Calculated properties

## Hf3 N2 O3 (Cmcm), cell parameters taken from Ti3N2O3
hybrid DFT (HSE06) results
theoretical band gap E_g: 4.6 eV

## AsPO5 (P212121)
DFT (r2SCAN) results
temperature derivative of thermal pressure in the a direction at 300 K: 1.9 MPa/K
compressive thermal stress along b per unit temperature rise in a fixed cell at 300 K: 1.9 MPa/K
compressive thermal stress along c per unit temperature rise in a fixed cell at 300 K: 1.4 MPa/K

## As1 In6 N2 P3 (Cm)
DFT (LDA) results
remark: doubtful: it includes the strain energy of another functional's geometry
formation energy from the elements: -0.1 eV atom⁻¹

## H7 La1 Mg2 (P41212)
DFT (r2SCAN) results
net magnetic moment μ: 0.0 μB per atom

## AcF2I (P-3m1), -2.4% uniaxial strain along [1-100]
HSE06+D3(BJ) results
lowest ω_opt(Γ) (< 0 if imaginary): 35.67 1/cm

## K2AgAsCl6 (R-3)
r²SCAN+rVV10 results
electron density-of-states effective mass: 1.1 m_e
effective DOS N_c (T = 300 K): 3e+19 per cm³
E_CB2 − E_CB1: 1.50 eV
effective mass of a hole (m*_h): 0.49 m_e
m*_DOS,h: 1.3 m_e
valence band effective density of states N_v at 300 K: 3.6e+19 per cm³

## MgBe4SSe4 (I-4m2)
hybrid DFT (HSE06) results
theoretical minimum direct energy gap: 3.539 eV

## Hg3 S1 Se1 Te1 (Cc)
BEEF-vdW results
compression modulus: 36 GPa

## Al2 Cu9 Ge1 (P4/mmm)
DFT (r2SCAN) results
shortest Cu–Al bond length: 2.57 Å
Cu–Cu nearest-neighbor distance: 2.57 Å
shortest Cu–Ge bond length: 2.58 Å

## MnInAlS4 (I-4)
DFT (r2SCAN) results
EFG V_zz (S): -7.95 ×10²¹ V/m²
asymmetry parameter of the electric field gradient at S: 0.84
magnitude of C_Q(S): 13.3 MHz
highest NQR transition frequency for S: 7.42 MHz

## Ru6 V5 Zn1 (Immm)
DFT (r2SCAN) results
formation energy from the elements: -0.3 eV atom⁻¹

## Cs1 S4 Si1 Y1 (P212121)
an estimate of Ce³⁺'s light (PBEsol ΔSCF and a learned potential's force constants) results
predicted Stokes shift ΔS of the Ce³⁺ activator: 0.29 eV
estimated spectral width of each of the two luminescence bands of trivalent cerium at 300 K: 213 meV

## Mn2 O6 Pa1 (I4/mmm)
r²SCAN+U results
EFG V_zz (Mn): -6.97 ×10²¹ V/m²
asymmetry parameter of the electric field gradient at Mn: 0.00
magnitude of C_Q(Mn): 55.6 MHz
highest NQR transition frequency for Mn: 16.7 MHz

## O8 P4 (C2/c)
r²SCAN+rVV10 results
compression modulus: 18 GPa

## Ni3Si (Pm-3m)
vdW-DF3-opt2 results
compression modulus: 223 GPa

## Hg1 Mg3 S4 (Pmn21), p-type transport
r²SCAN with spin–orbit coupling results
Seebeck coefficient α for a doping density of 1e+18/cm³ at 300 K: 626 μV/K
Seebeck coefficient α for a doping density of 1e+19/cm³ at 300 K: 430 μV/K
Seebeck coefficient α for a doping density of 1e+20/cm³ at 300 K: 248 μV/K
Seebeck coefficient α for a doping density of 1e+21/cm³ at 300 K: 108 μV/K

## Bi1 S2 (P21), (001) face, Bi-terminated, with S beneath
r²SCAN+rVV10 results
Δz of surface Bi (positive away from the slab center): -0.41 Å

## RuO2 (110) on top of Na2Te (111)
r²SCAN+rVV10 results
remark: this method failed a lab check: work of separation
interfacial work of separation: 0.606 J/m^2

## Ca1 O3 (Aea2), (100) face
DFT (r2SCAN) results
γ_surf: 0.6 J/m^2

## As1 Ca1 S1 Y1 (R3m)
DFT (r2SCAN) results
directional harmonic mean hole mass ⟨1/m_h*⟩⁻¹: 0.408 m_e

## Sc4CSb2 (I4/mmm)
DFT (r2SCAN) results
reflectivity for light of wavelength 450 nm: 38 %
reflectivity for light of wavelength 550 nm: 34 %
reflectivity for light of wavelength 633 nm: 33 %
reflectivity for light of wavelength 650 nm: 33 %

## Na1 O6 V2 Y1 (Pmc21), double counting: following, bands: r2scan, kelvin: 600
r²SCAN+DMFT at 600 K results
proportion of states on the magnetic ions at the poorer edge of the DMFT band gap, defined as 0 if the gap is absent or set by a broad band: 0.00 %

## pyrite-type SnO2 (Pa-3)
HISS results
lowest ω_opt(Γ) (< 0 if imaginary): 127.2 1/cm

## Cu1 In1 Pd1 Pt1 (I-4m2)
DFT (r2SCAN) results
theoretical band gap with SOC: 0.00 eV